First-principles data

Task: estimate the HSE06 result for RbKBr2 (R-3m).
Answer: computed band gap 5.59 eV

Q: What does HSE06 give for rhombohedral Li2TaSbO6 (R3)?
A: The computed band gap is 4.91 eV.

Q: What does r2SCAN give for orthorhombic Ho3Os (Pnma) (remark: 4f levels left out)?
A: The computed band gap is 0.00 eV.

Q: What does HSE06 give for monoclinic NaGdGe2O6 (C2/c)?
A: The computed band gap is 5.35 eV.

Task: estimate the HSE06 result for HfZrSn (P4/nmm).
Answer: computed band gap 0.00 eV

Q: What does HSE06 give for tetragonal Pu3V2N6 (I4/mmm)?
A: The computed band gap is 0.00 eV.

Q: What does r2SCAN+rVV10 give for orthorhombic CsAuPaS3 (Cmcm)?
A: The computed band gap is 0.76 eV.

Task: estimate the HSE06 result for monoclinic In2P2O7 (P21/c).
Answer: computed band gap 4.84 eV

Task: estimate the HSE06 result for a disordered solid solution of (YxIn1−x)2O3 (x = 0.104) (Ia-3).
Answer: computed band gap 2.88 eV

Task: estimate the evGW@r2SCAN result for cinnabar-type mercury selenide (P3221) (sheared by +2.4% between the [11-20] and [1-100] axes).
Answer: computed band gap 1.69 eV
When unstrained HgSe (F-43m) is measured, the band gap is 0.0 eV (zero-gap material).

Task: estimate the HSE06 result for MnP-type NiSi (Pnma) (+6.75% shear strain between [001] and [010]).
Answer: computed band gap 0.00 eV
Experiment gives unstrained NiSi (Pnma) a band gap of 0 eV (a metal, no gap).

Task: estimate the TM result for CuInGe2O6 (R3).
Answer: computed band gap 0.00 eV

Q: What does HSE06+D3(BJ) give for SiS (Cmc21) (+1% biaxial strain in the (010) plane) (remark: doubtful)?
A: The computed band gap is 0.62 eV.

Q: What does HSE06 give for tetragonal MgMn2S4 (I41/amd)?
A: The computed band gap is 0.93 eV.

Q: What does r2SCAN give for tetragonal U2Co2Au5Ge4 (I4/mmm)?
A: The computed band gap is 0.00 eV.

Q: What does r2SCAN+rVV10 give for monoclinic Cs2Rb3SnP3 (P21/c)?
A: The computed band gap is 1.12 eV.